Simulation summary

crystal  symmetry  system  functional  remark  result  measured
LaNi2Si2  I4/mmm  -  r²SCAN  -  formation energy -0.78 eV/atom  -
Tm2Cu(SO4)2(TeO3)2  No. 2  600 K  r²SCAN  -  median free path (heat carriers) 7.4 nm; median speed (heat carriers) 2.3 km/s; median lifetime (heat carriers) 3.0 ps  -
RbAgPuS3  No. 63  -  r2SCAN+rVV10 shifted to the HSE06 gap  -  refractive index at 589 nm (along a) 3.51; refractive index at 589 nm (along b) 2.40; refractive index at 589 nm (along c) 4.33  -
C2/m TiO(20-1) on Fm-3m TaN(100)  -  -  r2SCAN+rVV10  -  work of separation 1.84 J/m²; shortest distance across 2.09 Å; contact potential -0.240 eV  -
U3Ni3Sb4  No. 220  -  r²SCAN  -  electron effective mass 3.20 m_e  -
Nb2P4O15  No. 4  -  r²SCAN  -  spontaneous polarisation 0.5 μC/cm²; switching barrier upper bound 1.2 meV/atom; polar well depth upper bound 1.2 meV/atom; non-polar reference's energy above the crystal 1.2 meV/atom  -
Ta6Mo  C2/m  -  r²SCAN  -  width of hyperbolic range 0.00 eV; mean interband ε2 from 800 to 2500 nm 33  -
V4Mn5Al  No. 123  -  r2SCAN with spin–orbit coupling  -  spin magnetisation 0.40 T  -
Ni2NbSb  No. 194  -  r²SCAN  -  interband ε2 (3 eV) 24; interband ε2 (5 eV) 8.2  -
Fe3Al2Si  P4/mmm  -  BEEF-vdW  doubtful: it relaxed to a cell whose proportions differ from the given one's by over 8%  magnetic moment 0.16 μB/atom  -
Rb2RuF8  No. 12  -  r2SCAN shifted to the HSE06 gap  -  refractive index at 589 nm (along b) 1.49  -
YScO2Se  No. 11  -  r²SCAN  -  electrons per atom (filled shells, Y 4d) 1.4; band centre from the valence band top (filled shells, Y 4d) -3.50 eV; electrons per atom (filled shells, Sc 3d) 1.3; band centre from the valence band top (filled shells, Sc 3d) -3.57 eV; electrons per atom (filled shells, O 2p) 4.9; band centre from the valence band top (filled shells, O 2p) -3.61 eV  -
V6WRu  No. 38  -  r²SCAN  -  mean Bader charge (V) 0.47 e; mean Bader charge (W) -1.16 e; mean Bader charge (Ru) -1.66 e  -
ScZn3AlO6  R3m  -2.25% biaxial strain in the (11-20) plane  rigid-ion Morse (force field)  -  volume 10.8 Å³/atom  -
Ti2FePd  No. 123  -  r2SCAN with spin–orbit coupling  -  orbital moments (spins along c, Ti) -0.010 μB; orbital moments (spins along a, Ti) -0.006 μB  -
CoSi2(111)/Y2SiO5(20-1) interface  -  -  r2SCAN+rVV10 with HSE06 band edges  this method failed a lab check: a barrier's change between two metals on one substrate  electron barrier 2.23 eV; hole barrier 4.33 eV  -
chromium aluminum carbide (Cr2AlC)  No. 160  -  HSE06  -  elastic constant C13 116.6 GPa; elastic constant C33 396.0 GPa; elastic constant C44 165.6 GPa; Poisson's ratio (Hill average) 0.204; longitudinal speed of sound in a polycrystal 8.810 km/s; transverse speed of sound in a polycrystal 5.371 km/s  Cr2AlC (211 MAX phase, P63/mmc): longitudinal speed of sound = 7.55 km/s; Cr2AlC (P63/mmc): Poisson's ratio = 0.2, transverse speed of sound = 4.45 km/s (polycrystal, ultrasonic speeds of sound)
F-43m GaSb(110) on P21/c NdSe2(100)  -  -  r2SCAN+rVV10  -  work of separation 0.607 J/m²; shortest distance across 2.63 Å; interface dipole -0.201 eV  -
RbKCa2Sb2  No. 99  -  r2SCAN+rVV10 shifted to the HSE06 gap  -  refractive index at 589 nm (across c) 2.80; refractive index at 589 nm (along c) 2.81  -
Hg2GeSiP4  No. 82  -  r²SCAN  -  energy above hull 4 meV/atom; cohesive energy 2.94 eV/atom; density 5.97 g/cm³; formation energy with spin-orbit coupling -0.086 eV/atom  -
gray arsenic  -  -  r2SCAN+rVV10  -  states at the Fermi level 0.090 per eV per atom  -
Mg3PdPt2In3  No. 189  -  r²SCAN  -  electrons per atom (filled shells, Pd 4d) 9.4; band centre from the Fermi level (filled shells, Pd 4d) -3.53 eV; electrons per atom (filled shells, Pt 5d) 9.3; band centre from the Fermi level (filled shells, Pt 5d) -3.12 eV; electrons per atom (filled shells, In 5s) 1.3; band centre from the Fermi level (filled shells, In 5s) -5.90 eV  -
ZrPdAl  Pnma  -  r²SCAN  -  field gradient Vzz (Zr) -3.05 ×10²¹ V/m²; field gradient's asymmetry (Zr) 0.04; quadrupole coupling size (Zr) 13.0 MHz; highest NQR line (Zr) 3.89 MHz; field gradient Vzz (Pd) -5.42 ×10²¹ V/m²; field gradient's asymmetry (Pd) 0.09  -
PbTaNO2  No. 123  -  PBEsol  -  volume 13.2 Å³/atom  -